[HSE06+D3] AgC4N3 (#46): volume = 16 Å³/atom
[r2SCAN meta-GGA] Y3Mg3Ir2Al (P-62m): volume = 21 Å³/atom
[PET-OMAD-S (machine-learned potential)] BaZrF6 (#225): volume = 24 Å³/atom; vs experiment: BaZrF6 (Cmme): volume = 15.02 Å³/atom (293 K, diffraction)
[r2SCAN+rVV10] Ag2SeO3 (P21/c), no spin: volume = 14 Å³/atom; vs experiment: Ag2SeO3 (P21/c): volume = 14.53 Å³/atom (diffraction)
[r2SCAN+rVV10] C16H24Br4N2Zn (#1): volume = 11 Å³/atom; vs experiment: volume = 11.66 Å³/atom (293 K, diffraction)
[r2SCAN meta-GGA] TiMnP (Pnma): volume = 13 Å³/atom
[r2SCAN meta-GGA] Mg2Fe3Sn (#166): volume = 16 Å³/atom
[DFT (PBEsol)] CsAuSe (#63): volume = 35 Å³/atom; vs experiment: volume = 35.34 Å³/atom (diffraction)
[DFT-LDA] HfPtSi (#216): volume = 18 Å³/atom; vs experiment: HfPtSi (Pnma): volume = 15.91 Å³/atom (diffraction)
[r2SCAN meta-GGA] Sc2Zn3In3 (#187): volume = 20 Å³/atom
[PET-OMat-S (machine-learned potential)] BeCAs2 (#122): volume = 16 Å³/atom
[r2SCAN meta-GGA] Ba2Pt6SiAs (R-3m): volume = 21 Å³/atom
[r2SCAN+rVV10] Rb2Mg2SeS2 (C2/m): volume = 28 Å³/atom
[r2SCAN meta-GGA] Er2NiSn6 (#65): volume = 24 Å³/atom
[HSE06 hybrid DFT] LuSnO (#129): volume = 19 Å³/atom
[r2SCAN+D3(BJ)] CsMgRhCl6 (#149): volume = 30 Å³/atom